First-principles data

Calculations on Co3 La1 Si2 (P6/mmm, #191) with r2SCAN meta-GGA yield a states at the Fermi level per eV per atom of its element (La 5d) of 0.19, a states at the Fermi level per eV per atom of its element (La 4f) of 0.035, a states at the Fermi level per eV per atom of its element (Co 3d) of 0.39 and a states at the Fermi level per eV per atom of its element (Si 3p) of 0.18.
With DFT (PBEsol), we obtain for Sr1 Te3 (P$\bar{4}$2$_{1}$m, #113) a bulk modulus of 37 GPa.
Calculations on Br6 In1 Na2 Tl3 (C2/m, #12) with r²SCAN+rVV10 yield a mean Bader basin volume (Na) of 10.0 Å³, a mean Bader basin volume (Tl) of 32.5 Å³, a mean Bader basin volume (In) of 30.2 Å³ and a mean Bader basin volume (Br) of 39.8 Å³.
With r2SCAN meta-GGA, we obtain for Mg7 N6 Si1 (Ibam, #72) (at 300 K) a lattice thermal conductivity (a) of 8.8 W/(m K), a lattice thermal conductivity (b) of 9.1 W/(m K) and a lattice thermal conductivity (c) of 7.3 W/(m K).
Calculations on scheelite-type sodium gadolinium tungstate (I$\bar{4}$, #82) with r²SCAN shifted to the HSE06 gap yield a refractive index at long wavelengths of 2.01, an electronic permittivity of 4.06, a refractive index at 589 nm of 2.06, a birefringence at long wavelengths of 0.046, a birefringence at 589 nm of 0.049 and a Abbe number of 36.
Calculations on Co3 N4 Zn1 (P$\bar{4}$3m, #215) with r2SCAN meta-GGA yield a shear modulus of 42 GPa and a Young's modulus of 116 GPa.
Calculations on Cr3 O9 Sr4 (C2, #5) (element: Cr) with PBEsol+U+V (U and V by linear response) yield a largest moment of an atom by PBEsol+U+V of 2.41 μB.
With PET-MAD-S 1.6 (machine-learned potential), we obtain for Sn1 Te4 Tl2 Zn2 (C2/m, #12) (on the lattice of Cs2SnZn2Te4) a lowest optical phonon at the zone centre (negative if imaginary) of 14.81 cm⁻¹.
Calculations on C$_{12}$H$_{7}$N$_{3}$OS (Cc, #9) with r²SCAN+rVV10 yield a theoretical least direct gap of 3.14 eV.
Calculations on MgCd3Te4 (Amm2) with r²SCAN and r²SCAN+rVV10 yield a static permittivity of 9.5.
Calculations on C$_{24}$H$_{12}$Cl$_{4}$O$_{8}$S$_{8}$ (C2/m, #12) with r²SCAN+rVV10 yield a mean Bader charge (C) of 0.14 e, a mean Bader charge (H) of 0.34 e, a mean Bader charge (O) of -1.22 e, a mean Bader charge (S) of 0.40 e and a mean Bader charge (Cl) of -0.25 e.
With HSE06 hybrid DFT, we obtain for La24 O48 Sc1 Ti7 (Cm, #8) an energy of formation of -3.42 eV/atom.
Calculations on Gd2 O6 W1 (P2$_{1}$2$_{1}$2$_{1}$, #19) with HSE06 hybrid DFT yield a free path beyond which half of the heat is carried at 300 K by the Boltzmann equation in HSE06 of 45.4 nm and a share of the heat-carrying phonons' scattering that is by four-phonon collisions at 300 K by the Boltzmann equation in HSE06 of 4.0 %.
With r2SCAN meta-GGA, we obtain for bilayer strontium ruthenate (Sr$_{3}$Ru$_{2}$O$_{7}$) (I4/mmm, #139) a mean spins with what they induce (Ru) of 2.03 μB.
Calculations on Co1 Ti1 W2 (Imm2, #44) with DFT (PBEsol) yield a lowest optical phonon at the zone centre (negative if imaginary) of 112.5 cm⁻¹.
Calculations on Al2 Ba3 Sb4 (C2/m, #12) with r²SCAN+rVV10 yield a band centre from the Fermi level (filled shells, Sb 5p) of -2.24 eV.
With r²SCAN+rVV10, we obtain for TaB$_{2}$(0001) (P6/mmm) on a La$_{2}$O$_{2}$Se(0001) (P$\bar{3}$m1) substrate a shortest distance across of 2.01 Å and an interface dipole of 2.34 eV.
With r2SCAN meta-GGA, we obtain for MnRhAs2 (Pmn21) a magnetisation of 0.62 T and a spin polarisation at Fermi level of 11 %.
Calculations on Al3 Ga1 O6 (R$\bar{3}$, #148) with HSE06 hybrid DFT yield a theoretical least direct gap of 6.92 eV and a theoretical band gap with spin-orbit coupling of 6.86 eV. Experiment gives Al3 Ga1 O6 (alloy, R-3c) a band gap of 7.88 eV (film, XPS energy-loss onset).
Calculations on BaMgZn2 (Pnma) with r2SCAN meta-GGA yield a width of hyperbolic range of 0.00 eV and a mean interband ε2 from 800 to 2500 nm of 44.
Calculations on Ca2 Mo1 Nb1 O6 (P2$_{1}$/c, #14) with r²SCAN+U yield a mean Bader charge (Ca) of 1.60 e, a mean Bader charge (Nb) of 2.83 e, a mean Bader charge (Mo) of 1.99 e and a mean Bader charge (O) of -1.34 e.
Calculations on LiNbO3-type zinc metastannate with Boltzmann equation in r²SCAN yield a share of the lattice thermal conductivity that is tunnelling between modes at 300 K by the Boltzmann equation in r2SCAN of 5.00 %, a ratio of the best direction's lattice thermal conductivity to the worst's at 300 K by the Boltzmann equation in r2SCAN of 1.14, a lattice thermal conductivity in its worst direction at 300 K by the Boltzmann equation in r2SCAN of 7.70 W/(m K), a mean width of the phonons, as a share of their frequency, at 300 K by the Boltzmann equation in r2SCAN of 2.30 % and a mean lattice thermal conductivity in r2SCAN at 300 K of 8.1 W/(m K).
With r²SCAN+SOC, we obtain for K3 Mn1 Sc3 Te8 (R$\bar{3}$m, #166) an orbital moments (spins along c, Mn) of 0.051 μB and an orbital moments (spins along a, Mn) of 0.046 μB.
With r²SCAN+U+rVV10, we obtain for Na2TlVCl6 (P1) a sizes of spin moments (with spin-orbit coupling, V) of 1.76 μB and a net spin moment (with spin-orbit coupling) of 2.00 μB per formula unit.